Calculated properties

GdLiFr$_2$Br$_6$ (Fm$\bar{3}$m, no. 225) by HSE06 → calculated E$_{gap}$ 5.1 eV
V$_2$Mg$_3$O$_8$ (C2/m, no. 12) by HSE06 → calculated E$_{gap}$ 4.7 eV [observed: V2Mg3O8 (Cmce): optical gap = 3.85 eV (fundamental absorption boundary, optical absorption)]
Zn$_{0.629}$Hg$_{0.371}$Te (F$\bar{4}$3m, no. 216), random substitutional alloy by HSE06 → calculated E$_{gap}$ 1.3 eV
Ca3HfTiO7 (I4mm), at 16 GPa by HSE06 → calculated E$_{gap}$ 3.5 eV
NiPtRu$_2$ (Cmmm, no. 65), (100) in-plane biaxial strain of +2.4%, no out-of-plane cell relaxation by HSE03 → calculated E$_{gap}$ 0.0 eV
ordered Na$_{0.8}$Li$_{0.2}$I (R$\bar{3}$m, no. 166) by HISS+SOC → calculated E$_{gap}$ 4.8 eV
Na3PaS4 (Cmmm) by HSE06 → calculated E$_{gap}$ 2.8 eV
MgTe (Fm-3m) by GW (G0W0@r2SCAN) → calculated E$_{gap}$ 1.5 eV [observed: MgTe (F-43m): band gap = 3.6 eV]
Cs$_2$SBr$_6$ (Fm$\bar{3}$m, no. 225) by HSE06 → calculated E$_{gap}$ 2.2 eV
Bi$_2$CdEuRb$_2$ (P$\bar{4}$m2, no. 115) by HSE06 → calculated E$_{gap}$ 0.7 eV
Cd$_2$BaCs$_2$O$_4$ (C2/m, no. 12) by PBEsol → calculated E$_{gap}$ 1.5 eV
Mn6(P3O10)(P2O7)2 (P21/m) by HSE06 → calculated E$_{gap}$ 0.0 eV
ordered GaP$_{0.125}$As$_{0.75}$Sb$_{0.125}$ (R3m, no. 160) by TASK → calculated E$_{gap}$ 0.6 eV
In$_4$SeS$_4$ (Cm, no. 8), start: r²SCAN by GW (G0W0@r2SCAN) → calculated E$_{gap}$ 1.4 eV
Sn2O3 (C2/m) by HSE06 → calculated E$_{gap}$ 2.0 eV
MgTc2O8 (P-3m1) by HSE06 → calculated E$_{gap}$ 4.7 eV